Formula  Space group  Case  Theory  Result  observed
cubic antiperovskite AlLa3N  -  -  r2SCAN meta-GGA  electronic density of states near the Fermi level (within about 0.2 eV) 0.443 states/eV per atom; G_Hill 45.46 GPa; aggregate Young's modulus Y (VRH) 111.9 GPa; elastic constant C11 137.2 GPa; elastic constant C12 35.08 GPa; elastic constant C44 42.09 GPa  -
Ca3Li4Si2N6  C2/m, #12  -  r2SCAN meta-GGA  net spin moment 0.00 μ_B/atom  -
RbF  P63/mmc  -  r2SCAN meta-GGA  calculated band gap 6.15 eV  RbF (Fm-3m): optical gap = 9.5 eV (lowest absorption peak)
(111)-oriented Ir2MgB2 surface  Fddd, #70  -  RPBE  final-state energy EFS for CH4 dissociation (adjacent fragments, RPBE) 0.30 eV  -
Hg2Sr3Ba3Si  P-62m, #189  -  r2SCAN meta-GGA  formation energy from the elements -0.37 eV atom⁻¹  -
NiCuSb2  P-3m1  -  r2SCAN meta-GGA  electrical resistivity due to phonon scattering at 300 K along the least resistive direction 7.96 μΩ·cm  -
gahnite (Al2ZnO4)  -  external pressure of 12 GPa  rigid-ion Morse (force field)  cell volume per atom 8.9 Å3/atom  Al2ZnO4 (Fd-3m) at ambient pressure: volume = 9.46 Å³/atom (diffraction)
Rh3Mn7  I4_1md, #109  -  r2SCAN meta-GGA  cell volume per atom 14.0 Å3/atom  -
rutile-type SiO2  -  external pressure of 16 GPa  GGA-PBEsol  relative volume change -4.811 %  -
ZrPtGe  F-43m  -  MACE-MPA-0 (machine-learned potential)  wavenumber of the lowest-lying optical phonon at the Brillouin zone centre (negative if imaginary) 171.2 cm^-1  -
AlCuTi2  P3m1, #156  -  r2SCAN meta-GGA  cell length a 2.857 Å; length of lattice vector c 8.730 Å; D_calc 5.013 g/cm^3; average nearest-neighbor distance ⟨dNN⟩ 2.668 Å  -
Fe2NiNa2O5  P2_1/m, #11  -  r2SCAN+U  calculated min. direct gap 1.99 eV  -